First-principles data

At the PET-OMAD-S (machine-learned potential) level, beryllium (P6₃/mmc) (3 GPa) shows a B_0 of 133 GPa. As measured, Be (P63/mmc) at ambient pressure has a bulk modulus of 120.4 GPa (300 K).
At the PBEsol level, aluminium antimonide (F4̄3m) (uniaxially strained by -1.5% along [110]) shows a B_0 of 56 GPa. Measurements on unstrained AlSb (F-43m) find a bulk modulus of 56 GPa.
According to PET-OMat-S (machine-learned potential), half-Heusler ScPtSb (F-43m) has a B_0 of 108 GPa.
According to PET-OMAD-S (machine-learned potential), zinc-blende SiGe (F-43m) has a B_0 of 77 GPa.
According to RPBE, hexagonal lanthanum tribromide has a B_0 of 22 GPa.
According to r2SCAN, Zr₂CH (P3m1) has a B_0 of 155 GPa.
At the PBEsol level, Ti2RuCu (P4mm) shows a B_0 of 170 GPa.
According to PBEsol, SrCdSi (P-6m2) has a B_0 of 48 GPa.
According to r2SCAN, Be₂CuNi₆ (Immm) has a B_0 of 201 GPa.
At the PBEsol level, hexagonal-diamond germanium (P6₃/mmc) (6 GPa) shows a B_0 of 96 GPa. In experiments on Ge (4-coordinated, Fd-3m) at ambient pressure, the bulk modulus is 75 GPa.
At the PET-OMAD-S (machine-learned potential) level, ordered BeTe₀.₇₅S₀.₂₅ (P4̄3m) shows a B_0 of 63 GPa.
At the PBEsol level, ordered In₀.₅Ga₀.₅Sb (P3m1) shows a B_0 of 46 GPa.
At the PET-OMat-S (machine-learned potential) level, TiRu2Cu (P4/mmm) shows a B_0 of 205 GPa.
At the PET-OMAD-S (machine-learned potential) level, L12 Pt3Pb (Pm-3m) shows a B_0 of 186 GPa.
At the PET-OMAD-S (machine-learned potential) level, VW3 (Fm-3m) shows a B_0 of 266 GPa.
According to r2SCAN+U, CoLa₂O₆Ti (C2/m) has a B_0 of 166 GPa.
At the PET-OMAD-S (machine-learned potential) level, CaGaGeH (P3m1) shows a B_0 of 54 GPa.
At the r2SCAN level, LuRh₃Tl₂ (P3̄m1) shows a B_0 of 148 GPa.
At the PBE level, InPt₂Y₂ (P4/mbm) shows a B_0 of 98 GPa.
At the r2SCAN level, C₅ErTa₄ (R3̄m) shows a B_0 of 291 GPa.
According to PBEsol, PbCdSe2 (R-3m) has a B_0 of 62 GPa.
At the r2SCAN level, PRe₂ (Pnma) shows a B_0 of 316 GPa. When PRe2 (Pnma) is measured, the bulk modulus is 304 GPa (powder).
According to r2SCAN, ReRu (Pmma) has a B_0 of 367 GPa.
At the PBE level, rocksalt zinc monoxide (Fm3̄m) shows a B_0 of 166 GPa. When it is measured, the bulk modulus is 194 GPa (powder, 300 K, high-pressure X-ray diffraction).
At the r2SCAN+rVV10 level, cesium hexabromoplatinate(IV) (P3̄m1) shows a B_0 of 15 GPa.
At the r2SCAN level, Co₃RuSc₂Si₄ (P4̄m2) shows a B_0 of 171 GPa.
According to PBEsol, CsCl-type RuTi (9 GPa) has a B_0 of 272 GPa.
According to r2SCAN, LiS₂Y (R3̄m) has a B_0 of 51 GPa.
At the r2SCAN level, CNbReW (P4/nmm) shows a B_0 of 326 GPa.
According to r2SCAN, AgAl₆ (R3̄) has a B_0 of 94 GPa.
At the PBEsol level, ordered In₀.₅Ga₀.₅N (P3m1) (+1.2% equibiaxial strain in (0001)) shows a B_0 of 145 GPa.
At the SevenNet-l3i5 (machine-learned potential) level, O₈ScTa₂Y (P2) shows a B_0 of 144 GPa.